First-principles data

At the strained cells' levels (r2SCAN, without spin-orbit coupling) level, NaBiTeSe in R3m (temperature: 300, bands: hse06, carriers: holes, doping: 19) shows a deformation potential E_def of the valence band of 1.7 eV.
According to r²SCAN, GaZn7Pt4 in P-1, no. 2 has an electric field gradient Vzz at Ga of -16.5 ×10²¹ V/m², a (Vxx − Vyy)/Vzz at the Ga site of 0.92, a Ga quadrupolar coupling constant CQ (absolute value) of 68.3 MHz and a Ga NQR frequency ν_NQR (highest line) of 38.7 MHz.
At the r²SCAN level, Ga7InN8 in Cm, no. 8 shows a mean linear thermal expansivity at 1300 K of 6.2 ×10⁻⁶ K⁻¹.
At the HSE06 level, ZnSe in R3m shows a calculated VBM–CBM gap of 2.44 eV. Experimentally, ZnSe (zincblende, F-43m) has a band gap of 2.82 eV (0 K).
According to r2SCAN+rVV10 with HSE06 band edges, a Se vacancy defect (v_{Se}) in Sb16Se21S3 in P-1, no. 2 (lattice site 2i, frac. coords [0.39, 0.7, 0.71]) (remark: further charges may be stable) has a charge-state transition level (+2/0) referenced to the VBM of 0.80 eV and a charge-state transition level (+2/0) under the CBM of 0.67 eV.
According to r²SCAN, dimolybdenum nitride (Mo2N) in I41/amd, no. 141 has a formation enthalpy of -0.32 eV atom⁻¹. Measurements on Mo2N (I41/amd) find a formation enthalpy of -81.9 kJ/mol (at 298 K, by combustion calorimetry).
According to r²SCAN, BiAlCdTe in R3m, no. 160 has a CBM effective mass of 0.03 m0.
According to r²SCAN, Ir2Si3 in P63/mmc has an average Bader charge of Ir of -1.92 e and an average Bader charge of Si of 1.28 e.
At the r2SCAN with spin–orbit coupling level, NiDy2As2 in P63/mmc, no. 194 (remark: The undoped crystal's own electrons and holes change the coefficient by 10 μV/K or more up to 10²¹ per cm³ at 300 K, up to 10²¹ at 600 K and up to 10²¹ at 900 K, and the second set's often at heavier doping and lower temperature too. Those values, of which some even have their sign reversed, hang on the overlap, and on giving electrons and holes the same relaxation time. r2SCAN can close a real gap. In the DFT code and without spin-orbit coupling, HSE06 gives these bands no gap) shows a σa/τ (undoped, 300 K) of 100 ×10¹⁸ per Ω m s, a σa/τ (undoped, 600 K) of 110 ×10¹⁸ per Ω m s, a σa/τ (undoped, 900 K) of 120 ×10¹⁸ per Ω m s, an undoped electrical conductivity over relaxation time along the c axis at 300 K of 56 ×10¹⁸ per Ω m s, an undoped electrical conductivity over relaxation time along the c axis at 600 K of 54 ×10¹⁸ per Ω m s and an undoped electrical conductivity over relaxation time along the c axis at 900 K of 52 ×10¹⁸ per Ω m s.
At the r2SCAN shifted to the HSE06 gap level, ScKFr2F6 in Fm-3m, no. 225 shows a long-wavelength refractive index of 1.54, an ε∞ of 2.37, an optical constant n at 589 nm of 1.55, an Abbe coefficient of 81, a direct absorption onset at α = 1 μm⁻¹ of 8.75 eV and a calculated offset of the absorption onset above the band gap of 0.12 eV.
At the HSE06 level, C6H17GeN3S3 in P-1, no. 2 shows a calculated Eg^dir of 4.14 eV and a calculated fundamental gap including spin–orbit effects of 4.07 eV.
According to HSE06, P-4m2 AlInAs2(001) [zincblende (100)] on I-42d CdGeAs2(100), fit 4 (remark: not checked against measurements) has a VBO (AlInAs2 relative to CdGeAs2) of -0.26 eV and a CBO (AlInAs2 relative to CdGeAs2) of 0.70 eV.
According to r2SCAN+rVV10, LaAgGeTe3 in P21/m has a calculated direct band gap with SOC of 1.22 eV.
At the r²SCAN level, Zn2NiAc in Cmcm, no. 63 shows an interband ε2 at 0.5 eV of 63, an interband ε2 at 0.75 eV of 51, an interband ε2 at 1 eV of 40, an interband ε2 at 1.25 eV of 32, an interband ε2 at 1.5 eV of 23 and an interband ε2 at 2 eV of 20.
According to HSE06, Cr migration by the interstitial mechanism in BN (zinc-blende, charge 0) (remark: At the highest saddle the closed shell isn't the lowest electronic state; In earlier runs, with structures that HSE06 relaxed itself, its barrier was 4.14 eV, so r2SCAN's may not suit this or the later methods; this method missed its lab check) has an energy barrier for migration in three dimensions of 4.39 eV.
At the r²SCAN level, In3Ag2NiMg3 in P-62m, no. 189 shows a L* of 87, an a* value of -2, a CIE 1976 b* coordinate of -3 and a CIE 1976 a,b chroma of 4.